Simulation summary

According to PBEsol, Y3Cu2Pd2Ga4 (space group Cm) (+3% equibiaxial strain in (001)) has an atomic volume of 18.4 Å3/atom.
At the r2SCAN+rVV10 level, Na3Pb2NpSe6 (space group C2/m) shows an atomic volume of 26.5 Å3/atom.
At the r2SCAN level, ScTi2N (space group Cmmm) shows an atomic volume of 15.1 Å3/atom.
At the r2SCAN level, MoV2 (space group Fd-3m) shows an atomic volume of 14.2 Å3/atom.
According to r2SCAN, Sb2Si2O7 (space group C2/m) has an atomic volume of 13.3 Å3/atom.
According to RPBE, CeNi2Al3 (space group P6/mmm) has an atomic volume of 16.7 Å3/atom.
At the BEEF-vdW level, Sc5Nb2O12 (space group C2/m) shows an atomic volume of 12.0 Å3/atom.
According to PBEsol, WTaAl2 (space group Cmmm) has an atomic volume of 15.7 Å3/atom.
At the PBEsol level, AuNi2Zn (space group I-4m2) shows an atomic volume of 12.6 Å3/atom.
According to r2SCAN+rVV10, ZrPt2Se4Te2 (space group P3m1) has an atomic volume of 24.0 Å3/atom.
In the lab, Ca2MgSi2O7 (P-421m) shows a volume of 12.81 Å³/atom (diffraction). At the TM level, Ca2MgSi2O7 (space group P-421m) shows an atomic volume of 12.7 Å3/atom.
Measurements on unstrained Pd2Si (P-62m) find a volume of 13.94 Å³/atom (diffraction). According to HISS, hexagonal palladium silicide (-1% equibiaxial strain in (10-10)) has an atomic volume of 13.8 Å3/atom.
At the r2SCAN level, Sn2NbTe4 (space group C2/m) shows an atomic volume of 31.7 Å3/atom.
At the r2SCAN level, RaNi2S4 (space group P2_1/m) shows an atomic volume of 21.1 Å3/atom.
According to PET-MAD-S 1.6 (machine-learned potential), Rh2CuAl (space group Fm-3m) has an atomic volume of 13.0 Å3/atom.
At the PBEsol level, ordered Sn0.0625Ge0.875Si0.0625 (space group R3m) shows an atomic volume of 23.3 Å3/atom.
According to r2SCAN, CuAu14Zn (space group Amm2) has an atomic volume of 17.0 Å3/atom.
According to SevenNet-0 (machine-learned potential), TaRu2Ni3Al4 (space group P4mm) has an atomic volume of 13.3 Å3/atom.
At the optPBE-vdW level, Ir5Ni (space group P4/mmm) shows an atomic volume of 14.1 Å3/atom.
At the PBEsol level, ZnSm2Y (space group P4mm) shows an atomic volume of 28.1 Å3/atom.
As measured, FeSnF6 (R-3) has a volume of 14.09 Å³/atom (diffraction). According to r2SCAN+U, FeSnF6 (space group P-1) has an atomic volume of 13.7 Å3/atom.
According to r2SCAN+rVV10, LiYPaS4 (space group Imma) has an atomic volume of 25.4 Å3/atom.
At the HSE06 level, MgSc2GeO6 (space group P-6m2) shows an atomic volume of 11.1 Å3/atom.
According to r2SCAN+rVV10, Y2SiCl2 (space group P-3m1) has an atomic volume of 26.1 Å3/atom.
At the HSE06 level, ordered Mg0.25Cd0.75Te (space group Amm2) shows an atomic volume of 35.1 Å3/atom.
According to PBEsol, Fe13InGa2 (space group Amm2) has an atomic volume of 11.8 Å3/atom.
At the TM level, Hf2Zr3MoN6 (space group P-62m) shows an atomic volume of 11.5 Å3/atom.
According to MS-B86bl, BiGa3N4 (space group Pmm2) has an atomic volume of 13.5 Å3/atom.
Experimentally, InTe (Fm-3m) has a volume of 29.22 Å³/atom (diffraction). At the LDA level, indium monotelluride (space group Immm) shows an atomic volume of 28.3 Å3/atom.
At the r2SCAN level, ZrNb2W (space group P4/mmm) shows an atomic volume of 18.6 Å3/atom.
According to r2SCAN+U, Lu2V2O7 (space group P1) has an atomic volume of 13.9 Å3/atom.
At the EAM (force field) level, Ti4W5 (space group I4/mmm) shows an atomic volume of 16.6 Å3/atom.